DFT results

orthorhombic Co1 Ga1 Mg1 (space group Pnma, orthorhombic) by r2SCAN -> mean atomic volume 15.3 Å3/atom
Zr3Al (space group Pm-3m) by PBEsol with the coupling to phonons -> Sommerfeld constant γ 8.43 mJ/(mol K²)
monoclinic lanthanum nickel manganese oxide by r²SCAN+U -> density 6.91 g/cc, ΔE vs. competing phases 46 meV per atom, Fermi-level density of states 0.11 per eV per atom
cubic Ag1 Au1 Li2 (space group Fm-3m, cubic) by PBEsol -> density 9.093 g/cc, average nearest-neighbor distance ⟨d_NN⟩ 2.664 angstrom, cell parameter a 6.152 angstrom, avg. NN distance at the Li site (8 neighbors) 2.664 angstrom
trigonal S1 Te1 Ti1 (space group P3m1, trigonal) by r²SCAN+D4 -> formation energy per atom -1.19 eV/atom
monoclinic Hf3 S5 Se3 Zr1 (space group Pm, monoclinic), freestanding sheet, 1-layer-thick film by r²SCAN+D3(BJ) -> cleavage energy 0.33 J/m2
monoclinic diantimony tritelluride (Sb2Te3) (space group C2/m, monoclinic) by optB86b-vdW -> magnetic moment 0.00 Bohr magnetons per atom
orthorhombic C4 Fe1 Y2 (space group Ibam, orthorhombic) by r²SCAN+rVV10 -> magnetic moment 0.00 Bohr magnetons per atom
rhombohedral As1 Li3 P2 Y2 (space group R-3m, rhombohedral) by HSE06 -> calculated smallest direct gap 1.42 eV
rock salt strontium monoxide, biaxial ε_∥ = -3%, (001) plane by HSE06@PBE -> calculated lowest direct band-gap energy E_dir 4.892 eV; vs lab value: unstrained SrO (NaCl type, Fm-3m): smallest direct gap 5.79 eV (single crystal, 2 K, direct gap at X point)
cubic Mg1 P1 (space group Fm-3m, cubic) by r²SCAN, from the optical spectrum -> ω_p,intra 6.18 eV
β-Sn (space group I41/amd), +2.4% biaxial strain in the (001) plane by PET-OMAD-S (machine-learned potential) -> mean atomic volume 27.7 Å3/atom; vs lab value: unstrained Sn (I41/amd): volume 27.06 Å³/atom (298 K, diffraction)
cubic H4 K1 Na3 (space group Pm-3m, cubic) by HSE06+D3 -> mean atomic volume 15.1 Å3/atom
triclinic As2 Ba1 Mg1 O7 (space group P-1, triclinic) by r²SCAN+rVV10 -> mean atomic volume 13.2 Å3/atom
orthorhombic B1 Mg1 Ni1 (space group Pnma, orthorhombic) by r2SCAN -> formation energy per atom -0.20 eV/atom
tetragonal C2 Nb1 Si1 (space group P-4m2, tetragonal) by PBEsol -> C33 320.8 GPa, C44 45.29 GPa, polycrystalline Poisson's ratio ν (Hill average) 0.362, speed of sound (longitudinal, polycrystalline) 7.697 km/s, shear sound speed (polycrystalline) 3.578 km/s, Debye temperature from elastic constants 522.3 K
tetragonal Cr1 F1 I4 K2 (space group P4/mmm, tetragonal) by r²SCAN+U -> density 3.86 g/cc, ΔE vs. competing phases 58 meV per atom
tetragonal Al3 Co1 Ni1 Pt1 (space group P4mm, tetragonal) by PET-OMat-S (machine-learned potential) -> lowest optical phonon frequency at Γ (imaginary shown as negative) 76.43 cm^-1
tetragonal Os2 Si2 U1 (space group I4/mmm, tetragonal) by PBE (remark: metallic, and in good metals electrons carry most of the heat) -> Debye sound velocity 2.85 km/s, maximum speed of sound in any direction 5.09 km/s, minimum acoustic velocity v_min over all propagation directions 2.00 km/s, longitudinal acoustic impedance of the polycrystalline aggregate 64.6 MRayl, κ_min (Cahill, 300 K) 0.78 W m⁻¹ K⁻¹
LaAl2Si2 (space group P-3m1) by r2SCAN -> density 3.80 g/cc, ΔE vs. competing phases -6 meV per atom, cohesive energy per atom 4.55 eV/atom, Fermi-level density of states 0.36 per eV per atom
triclinic Cs1 H5 Hf1 O5 (space group P-1, triclinic) by r2SCAN -> magnetic moment 0.00 Bohr magnetons per atom
Ba2LaTaO6 (space group Fm-3m) by r2SCAN -> mean atomic volume 16.4 Å3/atom
hcp yttrium (space group P6_3/mmc, hexagonal) by PBEsol -> density of states within about 0.2 eV of the Fermi energy 1.943 states/eV per atom, average band velocity magnitude at E_F 2.592 10⁵ m/s, modulus of rigidity (Hill average) 26.69 GPa, polycrystalline Young's modulus (Hill) 66.15 GPa, C11 76.82 GPa, C12 23.56 GPa; vs lab value: shear modulus 25.8 GPa (hcp), Young's modulus 63.5 GPa (hexagonal), C11 77.9 GPa (295 K, measured values compiled by Hearmon), C12 29.2 GPa (hexagonal, single crystal, 298 K)
beta-lithium aluminide (space group Fd-3m, cubic), biaxial ε_∥ = -1%, (001) plane by r2SCAN -> density of states within about 0.2 eV of the Fermi energy 0.133 states/eV per atom, direction-averaged ω_p 2.562 eV, intraband plasma frequency ω_p (E ∥ ab) 2.451 eV, Drude ħω_p (c-axis component) 2.770 eV, directionally averaged resistivity–mean free path product 43.85 10⁻¹⁶ Ω m², bulk resistivity × MFP, basal plane 48.62 10⁻¹⁶ Ω m²
CaZnSn2P4 (space group I-4) by r2SCAN -> density 3.76 g/cc, ΔE vs. competing phases 144 meV per atom, cohesive energy per atom 3.31 eV/atom
rhombohedral F6 Fe1 (space group R-3, rhombohedral) by r²SCAN+U -> density 3.06 g/cc, ΔE vs. competing phases 122 meV per atom, Fermi-level density of states 1.29 per eV per atom
tetragonal C1 N1 Ti2 (space group P4/mmm, tetragonal), 1/1 superlattice by PBEsol -> mean atomic volume 9.6 Å3/atom
CaCN2 (space group R-3m) by PBEsol -> C33 211.1 GPa, C44 6.50 GPa, polycrystalline Poisson's ratio ν (Hill average) 0.382
tetragonal Ba2 O6 Ti1 Zr1 (space group P4/mmm, tetragonal), at 4 GPa by PBE+U -> electron effective mass m* 0.61 m_e
Ti2Ta3SiC4 (space group P63/mmc) by PBE -> density 9.91 g/cc, ΔE vs. competing phases 18 meV per atom, cohesive energy per atom 7.81 eV/atom, Fermi-level density of states 0.38 per eV per atom
tetragonal As4 Ga3 In1 (space group P-4m2, tetragonal) by LAK -> mean atomic volume 25.4 Å3/atom
rhombohedral potassium azide (KN3) (space group R-3m, rhombohedral) by PBEsol -> lowest optical phonon frequency at Γ (imaginary shown as negative) 128.4 cm^-1, average high-frequency dielectric constant 2.232, polarization-averaged long-wavelength refractive index 1.494, Δn (n_e − n_o) 0.384; vs lab value: KN3 (I4/mcm): electronic permittivity 2.3, size of the birefringence 0.14 (at 589 nm, approximate value)